Computed values

When rhombohedral potassium chromium selenide KCrSe$_{2}$ (space group R-3m, no. 166) is calculated with DFT (r2SCAN), the Curie temperature is 117 K, the molecular-field ordering temperature is 297 K, the θ$_{CW}$ is 297 K and the magnon energy bandwidth is 77 meV.
We ran r²SCAN+D3(BJ)-ATM on tetragonal lithium indium gallium selenide Li$_{2}$InGaSe$_{4}$ (space group I-4, no. 82) and found that its effective mass of electrons is 0.26 m_0.
When unstrained WSe2 (P63/mmc) is measured, the volume is 20.26 Å³/atom (diffraction). We ran MACE-MPA-0+D3(BJ) (machine-learned potential) on 2H-tungsten(IV) selenide (-1% uniaxial strain along [11-20]) and found that its volume per atom is 20.5 A^3/atom.
When glassy SiC$_{0.27}$N$_{0.081}$ (mass density 2.515 g cm⁻³) is calculated with r²SCAN+rVV10 (remark: a learned potential made the glass; this method failed its lab check; its conductivities tend to be low), the Allen–Feldman κ at 600 K is 0.863 W/m·K.
We ran DFT (r2SCAN) on tetragonal ytterbium tin germanide Yb$_{2}$SnGe$_{2}$ (space group P4/mbm, no. 127) and found that its principal EFG component V$_{zz}$ at the Sn site is -19.1 ×10²¹ V/m², its Sn-site field-gradient asymmetry parameter is 0.00, its principal EFG component V$_{zz}$ at the Ge site is -11.9 ×10²¹ V/m², its Ge-site field-gradient asymmetry parameter is 0.14, its Ge quadrupolar coupling magnitude is 56.6 MHz and its frequency of the uppermost Ge NQR line is 9.42 MHz.
When trigonal TlInSiF$_{6}$ (space group P3m1, no. 156) is calculated with DFT (r2SCAN), the principal EFG component V$_{zz}$ at the Si site is 0.23 ×10²¹ V/m² and the Si-site field-gradient asymmetry parameter is 0.00.
When rhombohedral TiHf$_{2}$S$_{3}$Se$_{3}$ (space group R3, no. 146) is calculated with rev-vdW-DF2 (remark: doubtful: the gap is so narrow that the bands may be crossed or inverted), the calculated E$_{gap}$ is 0.11 eV.
When Ir2Sb2ScTa (space group Pmn2_1) is calculated with DFT (r2SCAN), the frequency of the highest polar LO mode is 273 cm^-1.
When a neutral vacancy on the O sublattice in orthorhombic chromic anhydride (space group Ama2, no. 40) is calculated with DFT (r2SCAN), the total magnetic moment difference (cell with one vacancy minus perfect cell) is 2 μB.
We ran evGW0@r²SCAN on orthorhombic GeSeS (space group Pmmn, no. 59) (4 + 4 superlattice) and found that its median photon energy of the optical transitions is 6.867 eV.
We ran DFT (PBEsol) on rhombohedral calcium palladium antimonide CaPd$_{2}$Sb (space group R-3m, no. 166) and found that its volume per atom is 20.9 A^3/atom.
When tetragonal barium bismuth fluoride Ba$_{5}$Bi$_{3}$F (space group I4/mcm, no. 140) is calculated with r²SCAN+rVV10 and r²SCAN, the ⟨ħω_LO⟩ is 13 meV.
We ran r²SCAN with HSE06 band edges on a Mn dopant on a Sn site in cubic strontium tin oxide Sr$_{6}$SnO$_{8}$ (space group Fm-3m, no. 225) (remark: further charges may be stable) and found that its zero-phonon energy for electron capture at a centre of charge +1 is 3.20 eV, its relaxation energy for electron capture in charge state +1 is 0.73 eV, its average phonon energy for electron capture in charge state +1 is 63 meV, its lower-bound estimate of the Huang–Rhys parameter S for electron trapping in charge state +1 is 11.7 and its PL peak position for radiative electron capture by the +1 charge state is 2.47 eV.
When Sc3Ag2Zn (space group P-3m1) is calculated with DFT (r2SCAN), the volume per atom is 19.5 A^3/atom.
When tetragonal calcium tin oxide Ca$_{3}$Sn$_{2}$O$_{7}$ (space group I4/mmm, no. 139) is calculated with OFR2, the reciprocal of the direction-averaged inverse hole effective mass is 1.212 m_0.
When cubic CuTeF$_{6}$ (space group Fm-3m, no. 225) is calculated with DFT (PBEsol), the volume per atom is 16.8 A^3/atom.
When electrons in AgZn2F5 (space group Cmcm) is calculated with r²SCAN+SOC, the thermoelectric power (TEP) at 900 K with doping of 1e+18 per cubic centimetre is -539 μV K⁻¹, the thermoelectric power (TEP) at 900 K with doping of 1e+19 per cubic centimetre is -343 μV K⁻¹ and the thermoelectric power (TEP) at 900 K with doping of 1e+20 per cubic centimetre is -160 μV K⁻¹.
When hexagonal TiNbCAs (space group P6$_{3}$mc, no. 186) is calculated with DFT (r2SCAN), the reflectivity (450 nm) is 48 %, the reflectivity (550 nm) is 47 %, the reflectivity (633 nm) is 50 % and the reflectivity (650 nm) is 51 %.
We ran DFT (r2SCAN) on T′-neodymium copper oxide (space group I4/mmm, no. 139) and found that its total mag. moment w/o 4f contribution is 0.00 μB per formula unit.
We ran DFT (r2SCAN) on tetragonal Nb-Fe compound Nb$_{5}$Fe (space group P4/mmm, no. 123) and found that its NN Nb–Fe separation is 2.74 angstrom and its distance between nearest niobium atoms is 2.83 angstrom.
When a F dopant on an O site neighboring a vacancy on the O sublattice in low quartz (silicon(IV) oxide) is calculated with DFT (r2SCAN) (remark: F_O–v_O(+3) may not be converged), the metastable (2+/3+) level relative to the valence band maximum is 1.78 eV.
We ran DFT (r2SCAN) on monoclinic manganese iron arsenide MnFe$_{3}$As$_{4}$ (space group Pm, no. 6) and found that its principal EFG component V$_{zz}$ at the Mn site is -2.91 ×10²¹ V/m², its Mn-site field-gradient asymmetry parameter is 0.98, its Mn quadrupolar coupling magnitude is 23.2 MHz and its frequency of the uppermost Mn NQR line is 6.15 MHz.
When CaIn2 (space group P63/mmc) is calculated with DFT (r2SCAN), the Ca root mean square displacement (1D RMSD) at 0 K is 0.055 angstrom and the In root mean square displacement (1D RMSD) at 0 K is 0.041 angstrom.
When trigonal zirconium silver boride ZrAgB (space group P-3m1, no. 164) is calculated with DFT (r2SCAN), the N_4d(E$_{F}$) of Zr in states/(eV·Zr atom) is 0.70, the N_4d(E$_{F}$) of Ag in states/(eV·Ag atom) is 0.035 and the N_2p(E$_{F}$) of B in states/(eV·B atom) is 0.074.